First-principles data

Calculations on In2AlPAs2 (I-4m2, No. 119) with GGA-PBEsol yield a lowest optical-branch frequency at the BZ center (negative for an imaginary mode) of 56.60 1/cm.

Calculations on sylvanite (AuAgTe4) (+1.5% strain along [010], no Poisson relaxation) with GGA-PBEsol yield a lowest optical-branch frequency at the BZ center (negative for an imaginary mode) of 46.61 1/cm.

Calculations on beryllium zinc sulfide (BeZn2S3) (P3m1, No. 156) with GGA-PBEsol yield a lowest optical-branch frequency at the BZ center (negative for an imaginary mode) of 66.31 1/cm, a mean electronic dielectric constant ε_∞ of 5.811, an average linear thermal expansion coefficient at 300 K of 6.453 ×10⁻⁶ K⁻¹, a linear thermal expansivity normal to the c-axis at 300 K of 6.929 ×10⁻⁶ K⁻¹, a linear thermal expansion coefficient parallel to the c axis at 300 K of 5.500 ×10⁻⁶ K⁻¹ and a mean Gruneisen parameter ⟨γ⟩ (300 K) of 0.800.

Measurements on SrF2 (Fm-3m) find a thermal conductivity of 8 W/(m K) (undoped). Measurements on unstrained SrF2 (Fm-3m) find a thermal conductivity of 8 W/(m K) (295 K). Measurements on unstrained SrF2 (cubic, Fm-3m) find a thermal conductivity of 8.3 W/(m K) (single crystal, 300 K). Calculations on cubic SrF2 (Fm-3m, No. 225) (-2.4% isotropic strain within the (001) plane) with PET-OMat-S (machine-learned potential) yield a lowest optical-branch frequency at the BZ center (negative for an imaginary mode) of 215.5 1/cm, a direction-averaged lattice contribution to the thermal conductivity at 300 K of 8.889 W/m-K, an in-plane (⊥ c) lattice thermal conductivity at 300 K of 8.535 W/m-K, a c-axis κ_lat at 300 K of 9.597 W/m-K and a mean κ_lat of the monoisotopic crystal at T = 300 K of 8.902 W/m-K.

Calculations on a sheet of GaSe with MACE-MPA-0 (machine-learned potential) yield a lowest optical-branch frequency at the BZ center (negative for an imaginary mode) of 56.85 1/cm.

Calculations on copper indium selenide (CuInSe2) (R-3m, No. 166) with GGA-PBE yield a lowest optical-branch frequency at the BZ center (negative for an imaginary mode) of 51.21 1/cm.

With GGA-PBEsol, we obtain for the Ti-Ag-Al compound TiAg2Al (P4mm, No. 99) a lowest optical-branch frequency at the BZ center (negative for an imaginary mode) of 93.67 1/cm, a phonon contribution to the basal-plane electrical resistivity at 300 K of 15.83 μΩ·cm, a phonon-limited resistivity along the c axis at 300 K of 20.35 μΩ·cm, a λ of 0.307 and an electron MFP at 300 K of 7.640 nm.

With PET-MAD-S 1.6 (machine-learned potential), we obtain for AlTaC2 (R-3m) a lowest optical-branch frequency at the BZ center (negative for an imaginary mode) of 173.2 1/cm.

Calculations on MoSi2-type Ti2Pd (I4/mmm, No. 139) with MEAM (force field) (remark: doubtful: it relaxed to a cell whose proportions differ from the given one's by over 8%) yield a lowest optical-branch frequency at the BZ center (negative for an imaginary mode) of 188.4 1/cm.

With GGA-PBE, we obtain for Pb3C2Ge (I-4m2, No. 119) a lowest optical-branch frequency at the BZ center (negative for an imaginary mode) of 35.52 1/cm.

With GGA-PBEsol, we obtain for ordered In0.5Al0.5Sb (P-4m2, No. 115) (-1.5% isotropic strain within the (001) plane) a lowest optical-branch frequency at the BZ center (negative for an imaginary mode) of 43.39 1/cm, a direction-averaged lattice contribution to the thermal conductivity at 300 K of 12.39 W/m-K, an in-plane (⊥ c) lattice thermal conductivity at 300 K of 13.18 W/m-K, a c-axis κ_lat at 300 K of 10.81 W/m-K and a mean κ_lat of the monoisotopic crystal at T = 300 K of 12.47 W/m-K.

With PET-MAD-S 1.6 (machine-learned potential), we obtain for GaBPSb (P3m1) a lowest optical-branch frequency at the BZ center (negative for an imaginary mode) of 84.41 1/cm.

With GGA-PBE, we obtain for gamma-MoC (P-6m2, No. 187) (at p = 10 GPa) a lowest optical-branch frequency at the BZ center (negative for an imaginary mode) of 556.7 1/cm.

With GGA-PBE, we obtain for B2AsSb (P-4m2, No. 115) (+2.4% isotropic strain within the (001) plane) a lowest optical-branch frequency at the BZ center (negative for an imaginary mode) of 156.4 1/cm.

Calculations on GaBP2 (P-4m2, No. 115) with PET-OMAD-S (machine-learned potential) yield a lowest optical-branch frequency at the BZ center (negative for an imaginary mode) of 82.19 1/cm, a direction-averaged lattice contribution to the thermal conductivity at 300 K of 43.94 W/m-K, an in-plane (⊥ c) lattice thermal conductivity at 300 K of 51.28 W/m-K, a c-axis κ_lat at 300 K of 29.23 W/m-K and a mean κ_lat of the monoisotopic crystal at T = 300 K of 46.44 W/m-K.

With r²SCAN, we obtain for the Sr-Al compound SrAl4 (I4/mmm, No. 139) (keeping the SrGa4 lattice) a lowest optical-branch frequency at the BZ center (negative for an imaginary mode) of 40.10 1/cm.

With PET-OMat-S (machine-learned potential), we obtain for tungsten aluminum nitride (WAlN2) (P3m1, No. 156) a lowest optical-branch frequency at the BZ center (negative for an imaginary mode) of 171.3 1/cm.

Experimentally, unstrained HfN (Fm-3m) has a resistivity of 33 μΩ cm (295 K, handbook value). Experimentally, unstrained HfN (rock-salt, Fm-3m) has a resistivity of 33 μΩ cm (bulk, approximate). With GGA-PBEsol, we obtain for rock-salt HfN (+3% strain along [001], no Poisson relaxation) a lowest optical-branch frequency at the BZ center (negative for an imaginary mode) of 420.2 1/cm, a phonon contribution to the basal-plane electrical resistivity at 300 K of 12.02 μΩ·cm, a phonon-limited resistivity along the c axis at 300 K of 16.53 μΩ·cm, a λ of 0.814 and an electron MFP at 300 K of 5.203 nm.

With r²SCAN, we obtain for Al2CGe (P63/mmc, No. 194) a lowest optical-branch frequency at the BZ center (negative for an imaginary mode) of 61.16 1/cm.

With PET-OMat-S+D3(BJ) (machine-learned potential), we obtain for ordered Sc0.5In0.5N (R-3m, No. 166) a lowest optical-branch frequency at the BZ center (negative for an imaginary mode) of 101.5 1/cm, a direction-averaged lattice contribution to the thermal conductivity at 300 K of 9.732 W/m-K, an in-plane (⊥ c) lattice thermal conductivity at 300 K of 10.90 W/m-K, a c-axis κ_lat at 300 K of 7.390 W/m-K and a mean κ_lat of the monoisotopic crystal at T = 300 K of 9.738 W/m-K.

With PET-OMat-S (machine-learned potential), we obtain for the Cu-Co-Ni compound CuCo4Ni3 (P-4m2, No. 115) a lowest optical-branch frequency at the BZ center (negative for an imaginary mode) of 147.3 1/cm.

With GGA-PBEsol, we obtain for rubidium lutetium selenide (RbLuSe2) (R-3m, No. 166) a lowest optical-branch frequency at the BZ center (negative for an imaginary mode) of 67.65 1/cm, a direction-averaged lattice contribution to the thermal conductivity at 300 K of 2.918 W/m-K, an in-plane (⊥ c) lattice thermal conductivity at 300 K of 3.387 W/m-K, a c-axis κ_lat at 300 K of 1.980 W/m-K and a mean κ_lat of the monoisotopic crystal at T = 300 K of 2.950 W/m-K.

With SevenNet-l3i5+D3(BJ) (machine-learned potential), we obtain for RbN3 (R-3m) a lowest optical-branch frequency at the BZ center (negative for an imaginary mode) of 109.2 1/cm.

With PET-OMAD-S (machine-learned potential), we obtain for the Au-Ag-In compound Au2AgIn (P3m1, No. 156) a lowest optical-branch frequency at the BZ center (negative for an imaginary mode) of 51.51 1/cm.